DFT results

cubic LiGa3 (Pm-3m) | isotropic Eliashberg theory in PBEsol | superconducting temperature by isotropic Eliashberg theory: 3.4 K
hexagonal BaAuP (P63/mmc) | r2SCAN | calculated band gap: 0.00 eV
tetragonal CdZn2SSe2 (I-4m2), lattice fixed to that of MgZn2SSe2 | mBJ | mean electron effective mass: 0.21 m_e
tetragonal TiFeAs (P4/nmm) | r2SCAN+rVV10 | volume: 14.2 Å³/atom
tetragonal CdZnS2 (P-4m2) | PBEsol | lowest optical phonon at the zone centre (negative if imaginary): 61.84 cm⁻¹ | mean lattice thermal conductivity at 300 K: 13.94 W/(m K) | lattice thermal conductivity across the c axis at 300 K: 14.26 W/(m K) | mean lattice thermal conductivity at 300 K with a single isotope of each element: 14.92 W/(m K)
rhombohedral BeHgS2 (R3m) | GW (G₀W₀@PBE) | calculated smallest direct gap: 1.686 eV
cubic BaSrTi2O6 (Fm-3m), uniaxial strain ε = -2% along [001] | rigid-ion Morse (force field) | volume: 12.4 Å³/atom
tetragonal NaAlSi (P4/nmm), at p = 2 GPa | PBEsol | lattice constant a: 4.056 Å | lattice constant c: 7.154 Å | density: 2.203 g/cm³ | mean distance to the nearest neighbour: 2.700 Å | shortest distance from Al to its first shell of neighbours: 2.541 Å | longest distance from Al to its first shell of neighbours: 2.541 Å; vs measured: NaAlSi (anti-PbFCl type, tetragonal, P4/nmm) at ambient pressure: a = 4.122, c = 7.363 Å (XRD)